Computed values

Task: estimate the optPBE-vdW result for a (10-10)-oriented surface of Ag3ScZn2 in P63/mmc, No. 194 (11.6 Å film).
Answer: electronic DOS in a window of about ±0.2 eV centered on the Fermi energy 0.506 states/eV per atom

Task: estimate the r²SCAN result for GdNbO4 in C2/c.
Answer: bulk modulus B 143 GPa
In experiments on it, the bulk modulus is 164 GPa (powder, high-pressure X-ray diffraction).

Q: What does r2SCAN+rVV10 give for Y4Se3S2 in C2/m?
A: The product of resistivity and electron mean free path along the least favourable axis is 32.2 ×10⁻¹⁶ Ω m².

Q: What does r²SCAN give for CsHO5Si2 in Pnma, No. 62?
A: The E above hull is 0.0 meV/atom, the cohesive energy of the solid is 5.54 eV per atom and the calculated density is 3.16 g/cm3.

Q: What does r2SCAN+U give for F6FeSn in P-1, No. 2 (at 300 K)?
A: The 100 × F_cubic/F_harmonic at classical thermal displacements is 20, the percentage contribution of four-phonon processes to the scattering of heat-carrying phonons is 15 and the off-diagonal contribution to lattice thermal conductivity in percent is 11.

Task: estimate the r²SCAN result for Te2ZnZr6 in P-62m, No. 189.
Answer: main component Vzz of the EFG tensor at Zn -5.25 ×10²¹ V/m², EFG asymmetry (Zn) 0.00, magnitude of CQ(Zn) 15.5 MHz, maximum zinc nuclear quadrupole resonance (NQR) frequency 4.65 MHz, main component Vzz of the EFG tensor at Te -1.27 ×10²¹ V/m² and EFG asymmetry (Te) 0.00

Task: estimate the r2SCAN with spin–orbit coupling result for holes in PbTaF7 in P21/m.
Answer: max. power factor/τ (T = 300 K) 9.8 ×10¹⁰ W/(m K² s), max. power factor/τ (T = 600 K) 19 ×10¹⁰ W/(m K² s) and max. power factor/τ (T = 900 K) 24 ×10¹⁰ W/(m K² s)

Task: estimate the r²SCAN result for interstitial Sn diffusion in polar orthorhombic hafnium oxide (+4 charge state) (remark: r2SCAN's barrier changed by +0.41 eV from the smaller supercell to the larger, so it may not be converged in the cell's size).
Answer: migration barrier Em in the [0 0 1] direction 2.48 eV, upper bound on the migration barrier in the (0 1 0) plane 2.68 eV and three-dimensional diffusion barrier (upper limit) 3.33 eV

Task: estimate the r²SCAN result for Co5Ti4Y in P4/mmm, No. 123.
Answer: main component Vzz of the EFG tensor at Y -10.8 ×10²¹ V/m² and EFG asymmetry (Y) 0.00

Q: What does r²SCAN give for a (10-1)-oriented surface of double perovskite Ca2FeO6Re (half a layer of O termination above half a layer of O, O, Ca2FeRe, O, 2 O, 2 O and O)?
A: The outward relaxation of surface O atoms relative to the slab center is -0.07 Å.

Task: estimate the r2SCAN+D3(BJ) result for RbNaMgO2 in C2/c (+3% biaxial strain in the (001) plane).
Answer: static k value 12

Q: What does r²SCAN give for La2Rh3 in Cmce?
A: The ε2^inter(3 eV) is 20 and the ε2^inter(5 eV) is 8.4.

Q: What does HSE give for Cd3S4SeZn2 in R3m, No. 160?
A: The lowest q = 0 optical phonon frequency ν_opt (minus sign if imaginary) is 29.41 1/cm.

Q: What does r2SCAN+rVV10 give for Sr2Si (001) on Sm2O2S (01-11)?
A: The work of interfacial separation is 0.64 J/m^2, the minimum atom–atom distance between film and substrate is 2.38 Å and the dipole potential step across the interface is -0.58 eV.

Q: What does GGA-PBEsol give for a (110)-oriented surface of InIrO4 in I41md, No. 109 (9.3 Å film)?
A: The VBM depth below vacuum is 6.2 eV.

Q: What does PET-OMat-S (machine-learned potential) give for β-manganese monoboride (-2% biaxial strain in the (100) plane)?
A: The lowest q = 0 optical phonon frequency ν_opt (minus sign if imaginary) is 219.8 1/cm.

Q: What does HSE give for CdInPS in R3m, No. 160?
A: The theoretical minimum direct band gap is 1.53 eV.

Task: estimate the r²SCAN result for Co4Ga2La3 in C2/m, No. 12 (remark: metallic, and in good metals electrons carry most of the heat).
Answer: B/G 3.37, longitudinal wave velocity 3.78 km s⁻¹, S-wave velocity VS 1.74 km s⁻¹, mean sound speed 1.96 km s⁻¹, Debye temperature TD 215 K and minimum phonon thermal conductivity 0.55 W/mK

Q: What does r2SCAN+rVV10 give for the (001) surface of KCoGa6 in P4/mmm?
A: The electron work function is 2.0 eV.

Task: estimate the r2SCAN with HSE06 band edges result for an O antisite on the Se site (O_Se) in thorium oxyselenide (ThOSe) in P4/nmm, No. 129 (in the growth that favours it most).
Answer: formation energy with the Fermi level at midgap 1.75 eV

Task: estimate the LDA result for As4CaLi2Zr in P4mm, No. 99 (-0.75% biaxial strain in the (110) plane).
Answer: electronic DOS in a window of about ±0.2 eV centered on the Fermi energy 0.337 states/eV per atom

Q: What does SevenNet-0 (machine-learned potential) give for Ni3Sb2 in Ibam, No. 72 (+1% biaxial strain in the (001) plane)?
A: The mean atomic volume is 16 Å3/atom.

Task: estimate the r²SCAN result for Ga6La4O15 in Ima2, No. 46 (at 300 K).
Answer: lattice thermal conductivity 1.2 W/mK, κ_lat without phonon-isotope scattering 1.2 W/mK, lattice thermal conductivity κL for 100 nm grains 1.1 W/mK, lattice contribution to the thermal diffusivity 0.50 mm²/s, constant-volume heat capacity 2.39 MJ/(m³ K) and heat-capacity-weighted anharmonic phonon linewidth as a percentage of frequency 4.8

Task: estimate the r2SCAN+rVV10 result for Cl6CsRuTl in P312, No. 149.
Answer: valence-band separation Ev1 − Ev2 0.01 eV

Q: What does HSE give for Cu2YGaS4 in I-4?
A: The enthalpy of formation is -1.0 eV per atom.

Q: What does r2SCAN with spin–orbit coupling give for holes in CaAs2 in P21/m (remark: The undoped crystal's own electrons and holes change the coefficient by 10 μV/K or more up to 10¹⁹ per cm³ at 300 K, up to 10¹⁹ at 600 K and up to 10²⁰ at 900 K, and the second set's often at heavier doping and lower temperature too. Those values, of which some even have their sign reversed, hang on the overlap, and on giving electrons and holes the same relaxation time. r2SCAN can close a real gap)?
A: The S (600 K, doping 1e+20 cm⁻³) is 92 uV/K and the S (600 K, doping 1e+21 cm⁻³) is 65 uV/K.

Q: What does r²SCAN give for MgO9Zr4 in C2/m, No. 12?
A: The adhesion work on the Ru(0001) surface (r2SCAN meta-GGA) is 0.97 J/m^2.

Task: estimate the r²SCAN result for Ga3SnSr in Imm2, No. 44.
Answer: shear modulus G 17.0 GPa, Young's modulus of elasticity 46.0 GPa, Poisson's ratio ν 0.35, calculated density 5.80 g/cm3, modulus of hydrostatic compression 51.5 GPa and universal anisotropy index A^U 6.2

Task: estimate the WC result for ilmenite-type sodium manganese trichloride.
Answer: total magnetic moment per atom 1.0 Bohr magnetons per atom

Task: estimate the WC result for Cs2Ge2S4SeTe in P1, No. 1.
Answer: theoretical bandgap energy 1.6 eV

Q: What does r²SCAN give for VMnPtGa in F-43m?
A: The wavelength of the reflectance dip is 420 nm and the minimum reflectance of the dip is 42 %.

Q: What does r²SCAN give for IrPrZr in Pnma, No. 62 (remark: 4f levels left out)?
A: The theoretical bandgap energy is 0.0 eV.